HSE06 run on Ca5ZnO6 [No. 12], calcium self-interstitial (remark: further charges may be stable) finished: (1+/2+) double donor level above the valence band = 4.46 eV, (1+/2+) double donor level below the conduction band = 0.69 eV
r2SCAN run on V2MnIr3 [No. 65] finished: local magnetic moment on V = -1.02 μB, local magnetic moment on Mn = 3.38 μB
r2SCAN+U+rVV10 run on TlCrBrCl2 [No. 123] finished: volume-specific absorption cross-section σ_abs/V of a small sphere in H₂O (400–700 nm) = 0.80 μm²/μm³, volume-specific absorption cross-section σ_abs/V of a small sphere in H₂O (700–1350 nm) = 18 μm²/μm³
r2SCAN run on amorphous Hf0.48Ti0.19Ta0.18Si0.15O2.09 (remark: a learned potential made the glass) finished: static dielectric constant ε_0 = 16.837
PBEsol run on B2CSe [No. 122] finished: effective mass of electrons = 0.32 m₀
PET-OMat-S (machine-learned potential) run on AlAsO4 [P3121], +1.5% biaxial strain in the (0001) plane, other dimensions held finished: frequency of the lowest Γ-point optical mode (negative values denote imaginary frequencies) = 48.89 1/cm
r2SCAN run on (01-12) Mg2Ni3Si Laves phase surface, top layer NiSi, then Mg finished: WF = 4.59 eV
r2SCAN+rVV10 run on ScPSe3 [R-3] finished: calculated E_gap = 0.00 eV
PBEsol run on Y2Te3 [No. 70] finished: mean atomic volume = 33.4 A^3/atom
r2SCAN run on Mn2CrSbO6 [No. 146] (remark: the magnetic order is undecided) finished: highest magnetic moment on any atom = 4.11 μB, volume magnetization μ_0M = 0.00 T, lowest energy among non-FM spin configurations, referenced to FM = -48 meV per magnetic atom; vs measured: Mn2CrSbO6 (P21/c): ordered moment = 4.8 μB (for Mn, 2 K, neutron powder diffraction)
r2SCAN run on TlCuPu2O8 [No. 65] finished: net magnetic moment μ = 0.00 μ_B/atom
r2SCAN run on Y2Pt2Zn [No. 71] finished: EPC constant λ = 0.410, electron mean free path (EMFP) at room temperature = 5.856 nm
PET-OMAD-S (machine-learned potential) run on LaScPd2Ga2 [P-3m1] finished: elastic stiffness constant C44 = 10.37 GPa, Voigt-Reuss-Hill Poisson ratio ν_VRH = 0.401, aggregate compressional wave velocity V_P = 3.886 km/s, polycrystalline transverse sound velocity = 1.579 km/s, Debye temperature from elastic constants = 197.7 K
r2SCAN with spin–orbit coupling run on SrLu2Se4 [No. 62] finished: hole-band spin splitting = 0.00 meV, linear spin-splitting coefficient for holes = 0.00 eV Å, magnitude of the conduction-band spin splitting = 0.00 meV, SOC-induced spin-splitting parameter α (conduction band) = 0.00 eV Å
r2SCAN run on Pt3Zr on amorphous ZrO2 (remark: a learned potential made the glass; this method failed a lab check: effective work function on HfO₂) finished: effective workfunction Φ_eff = 4.550 eV
the study of a defect (r2SCAN, against HSE06's band edges) run on rock-salt ZnO, nitrogen interstitial defect finished: defect formation energy at mid-gap under the most favorable growth conditions = 5.29 eV, energy to form the interstitial from its elemental reservoir at a mid-gap Fermi level = 4.26 eV